Computed values

Compound  Space group  Case  Theory  Remark  Result  experimental value
platinous sulfide (PtS)  P4₂/m, #84  -0.75% biaxial strain in the (001) plane  HSE06  -  volume 16.9 Å³/atom  unstrained PtS (P42/mmc): volume = 18.36 Å³/atom (diffraction)
Mg(NO₃)₃  Cc, #9  -  r2SCAN  -  elastic constant (C44) 8.5 GPa; elastic constant (C55) 9.2 GPa; elastic constant (C66) 6.8 GPa; elastic constant (C15) -1.3 GPa; elastic constant (C25) -6.6 GPa; elastic constant (C35) -6.8 GPa  -
double perovskite Ba₂ScSbO₆  -  -  N12  without LO-TO splitting  highest zone-center phonon 760 cm-1  -
intermetallic La₂AlCd  P4/mmm, #123  -  PET-OMat-S (machine-learned potential)  -  volume 29.0 Å³/atom  -
CsAgF5  Immm  -  r2SCAN  -  energy above hull 6 meV/atom; cohesive energy 2.83 eV/atom; density 4.46 g/cm³  -
lithium hydrogen fluoride (LiHF₂)  R3̄m, #166  -  r2SCAN  -  bulk modulus 56 GPa  -
Au₃GeP₇  P2₁/m, #11  -  r2SCAN with spin–orbit coupling  The undoped crystal's own electrons and holes change the coefficient by 10 μV/K or more up to 10²⁰ per cm³ at 300 K, up to 10²¹ at 600 K and up to 10²¹ at 900 K, and the second set's often at heavier doping and lower temperature too. Those values hang on the overlap, and on giving electrons and holes the same relaxation time. r2SCAN can close a real gap. HSE06 gives these bands no gap  undoped conductivity over relaxation time (third, 300 K) 11 ×10¹⁸ per Ω m s; undoped conductivity over relaxation time (third, 600 K) 13 ×10¹⁸ per Ω m s; undoped conductivity over relaxation time (third, 900 K) 15 ×10¹⁸ per Ω m s  -
tungsten oxide W₁₇O₄₇  P2/m, #10  -  r2SCANh  -  largest atomic moment 0.26 μB; magnetisation 0.03 T  -
strontium rhodium nickel antimonide Sr₂RhNi₃Sb₄  P4̄m2, #115  -  vdW-DF-cx  -  density of states within about 0.4 eV of the Fermi level 0.643 states/eV per atom  -
Pt₃SSe₃Te₂  P3m1, #156  -  rev-vdW-DF2  -  density of states within about 0.2 eV of the Fermi level 0.296 states/eV per atom; shear modulus (Hill average) 25.92 GPa; Young's modulus (Hill average) 65.41 GPa; elastic constant C11 150.9 GPa; elastic constant C12 48.95 GPa; elastic constant C13 30.51 GPa  -
intermetallic La₃Ir₂PtSn₃  P31m, #157  substitutional indium on the tin site, 1 in 9  r2SCAN  -  lattice constant a 7.559 Å; lattice constant c 4.239 Å; mean distance from the doped site to its 4 nearest neighbours 2.903 Å; change in volume per atom 0.066 %  -
Os(0001)/ReB₂(112̄0) stack  -  -  r2SCAN+rVV10  -  work of separation 5.53 J/m²; work of adhesion (at most twice the metal's surface energy) 5.53 J/m²; contact angle 59 degrees; spacing 1.86 Å  -